Calculated properties

## tetragonal YC$_{2}$ (I4/mmm, No. 139)
DFT-PBEsol results
average volume per atom: 13.5 Å³/atom
experiment: volume = 13.95 Å³/atom (diffraction)